DFT results

[r2SCAN] VYO₄ (No. 141): computed minimum direct energy gap = 3.30 eV [lab value: band gap 3.8 eV (zircon, single crystal, optical absorption and reflectance)]
[r²SCAN+U+rVV10] SnCoF₇ (No. 148): average volume per atom = 12 Å³/atom
[r2SCAN] InCuZr (No. 186): volume-normalized absorption cross section of a small nanosphere in water (400–700 nm) = 15 μm²/μm³, volume-normalized absorption cross section of a small nanosphere in water (700–1350 nm) = 4.7 μm²/μm³
[r2SCAN] SnIr₂RuSc₄ (No. 166): density of states at the Fermi level = 0.30 per eV per atom
[r2SCAN] Na₂KPO₄ (No. 121): shear elastic modulus = 26 GPa, Young's modulus E = 66 GPa
[r2SCAN] ordered Hg₀.₅Zn₀.₅S (No. 115), calculated at 300 K: frequency ω at which the normalized cumulative κL reaches 50% = 64 1/cm, frequency ω at which the normalized cumulative κL reaches 90% = 132 1/cm
[r²SCAN+rVV10] non-crystalline arsenic-tellurium-selenium (42 at.% As, 39 at.% Te and 19 at.% Se) (remark: a learned potential made the glass; this method failed its lab check; its conductivities tend to be low): 100 K thermal conductivity by the Allen-Feldman (AF) method = 0.126 W/mK, 150 K thermal conductivity by the Allen-Feldman (AF) method = 0.131 W/mK, 200 K thermal conductivity by the Allen-Feldman (AF) method = 0.133 W/mK, 250 K thermal conductivity by the Allen-Feldman (AF) method = 0.134 W/mK, 400 K thermal conductivity by the Allen-Feldman (AF) method = 0.135 W/mK, 500 K thermal conductivity by the Allen-Feldman (AF) method = 0.135 W/mK
[r²SCAN+rVV10] In₃BiTe₆ (No. 11): ΔHf = -0.4 eV atom⁻¹